Computed values

Calculations on Mg2Zr3F15 (space group P2/m) with r2SCAN (remark: the magnetic order is undecided) yield a largest atomic moment of 0.16 μB, a magnetisation of 0.00 T, a size of the spin polarisation at Fermi level of 53 % and a lead of parallel spins over the best other order of 11 meV per magnetic atom.
Calculations on Ca2CdAs2 (space group Cmc2_1) with r²SCAN+rVV10 yield a density of 4.54 g/cm³, an energy above competing phases of -51 meV/atom and a cohesive energy of 3.50 eV/atom.
With r²SCAN with spin-orbit coupling, we obtain for BaInPbH (space group P3m1) a band gap by r2SCAN with spin-orbit coupling of 0.00 eV and a topological band gap by r2SCAN of 0.00 eV.
Calculations on PSI3 (space group Pnma) with r²SCAN+D4 yield a density of 3.75 g/cm³ and an energy above competing phases of 20 meV/atom.
Calculations on Cd3Po2S (space group Imm2) with r2SCAN yield a theoretical band gap of 0.00 eV.
Calculations on Na3CrO4 (space group Pmn2_1) with PBE yield a density of 2.52 g/cm³, an energy above competing phases of -36 meV/atom, a cohesive energy of 4.34 eV/atom and a states at Fermi level of 0.97 per eV per atom.
Calculations on Ti5Ga4 (space group P63/mcm) (-2.4% biaxial strain in the (0001) plane, other dimensions held) with r2SCAN (remark: doubtful) yield an energy relative to the unstrained cell of 19.51 meV/atom.
With an optimally tuned hybrid (PBE-based), we obtain for IrSi3P3 (space group Cm) a tuned share of exact exchange at short range of 17.0 % and a spread of the Wannier function that it's tuned on of 3.59 Å².
Calculations on U3P3S (space group Cc) with r2SCAN (remark: the crystal is unstable) yield an energy given off in reacting with ice of 2.12 eV per molecule.
With PBE, we obtain for SrAlGeH (space group P3m1) (+2% (0001) biaxial strain) a mean electron effective mass of 0.22 m_e.
With isotropic Eliashberg theory in r²SCAN, we obtain for Li3Tl (space group Fm-3m) a superconducting temperature by isotropic Eliashberg theory in r2SCAN of 1.6 K.
With r2SCAN, we obtain for AuIn2 (space group Fm-3m) a volume of 23.7 Å³/atom. In experiments on it, the volume is 22.91 Å³/atom (diffraction).
With PBEsol, we obtain for Zr2Ir (space group I4/mcm) a density of states within about 0.4 eV of the Fermi level of 1.129 states/eV per atom.
Calculations on clinocervantite (SbO2) with r2SCAN yield a density of 6.61 g/cm³, an energy above competing phases of -85 meV/atom and a cohesive energy of 4.24 eV/atom. When SbO2 (phase not stated) is measured, the density is 6.695 g/cm³ (specific gravity) and the cohesive energy is 4.1853 eV per atom (0 K).
With r2SCAN, we obtain for LiTiO(PO4) (space group Aem2) a density of 3.15 g/cm³, an energy above competing phases of 50 meV/atom and a cohesive energy of 5.77 eV/atom.
With r2SCAN, we obtain for Re4Tc (space group Cmcm) a density of 19.17 g/cm³, an energy above competing phases of 2 meV/atom, a cohesive energy of 7.29 eV/atom and a states at Fermi level of 0.75 per eV per atom.
Calculations on Li3Ni2O2F3 (space group I4/mmm) with r2SCAN yield a largest spin moment on one atom of 1.610 μB.
Calculations on NaInTe2 (space group I4/mcm) with HSE06 yield a theoretical band gap of 1.34 eV.
With r²SCAN+rVV10, we obtain for Cd3P2 (space group Pn-3m) a bulk modulus of 65 GPa. Experimentally, Cd3P2 (P42/nmc) has a bulk modulus of 64.7 GPa (powder, 295 K, synchrotron X-ray diffraction in a diamond-anvil cell).
Calculations on delafossite CuInO2 with PBEsol yield a theoretical band gap of 0.36 eV.
With r2SCAN, we obtain for HfNb3BeB3 (space group Pmm2) a theoretical band gap of 0.00 eV.
With r²SCAN+SOC, we obtain for WC-type ZrTe (+1.2% [0001] uniaxial strain) (remark: doubtful) a density of states within about 0.2 eV of the Fermi level of 0.137 states/eV per atom.
Calculations on In2AlPSb2 (space group I-4m2) with PET-OMat-S (machine-learned potential) yield a formation energy of -0.14 eV/atom.
Calculations on CsAu (space group Pm-3m) with RPBE yield a theoretical band gap of 0.99 eV. Experiment gives CsAu (Pm-3m) a band gap of 2.5 eV.
Calculations on NaReO3 (space group Pm-3m) with r2SCAN yield a spin polarisation of the current, negative for the minority spin of 0.0 %, a lowest plasma frequency of any direction of 5.47 eV, a highest plasma frequency of any direction of 5.47 eV, a resistivity times mean free path of 10.5 10⁻¹⁶ Ω m², a resistivity times mean free path, along the best axis of 10.5 10⁻¹⁶ Ω m² and a resistivity times mean free path, along the worst axis of 10.5 10⁻¹⁶ Ω m².
With r²SCAN+rVV10, we obtain for CsPaTe3 (space group Pm-3m) a net magnetic moment of 0.00 μB/atom.
With PBEsol, we obtain for Cu3In2Ga (space group P6/mmm) a phonon-limited resistivity at 300 K along the best direction of 6.88 μΩ cm, a ratio of the highest to the lowest resistivity by direction of 1.66, a phonon-limited resistivity at 77 K by Ziman's formula of 1.73 μΩ cm, a rise of the phonon-limited resistivity with temperature at 300 K of 0.351 % per K, a Drude lifetime of the electrons at 300 K of 13.7 fs and a plasma energy in PBEsol of 6.19 eV.
Calculations on ZrNbCN (space group P3m1) with PET-MAD-S 1.6 (machine-learned potential) yield a volume of 11.7 Å³/atom.
Calculations on LiBiTe2 (space group R-3m) with r²SCAN with spin-orbit coupling yield a band gap by r2SCAN with spin-orbit coupling of 0.39 eV.
Calculations on Al-doped Ge (10^20.2 cm⁻³) grown at 720 °C with HSE (25% exact exchange in Si, 33% in Ge) defect energies with mass action (remark: an upper limit) yield a log10 of the compensating charge per cm³ of 12.
Calculations on K2TiS2F2 (space group C2/m) with HSE06 yield a theoretical band gap of 1.69 eV.
With r²SCAN+rVV10, we obtain for NaCo2InSe4 (space group P-3m1) a density of 5.29 g/cm³, an energy above competing phases of 50 meV/atom and a cohesive energy of 3.68 eV/atom.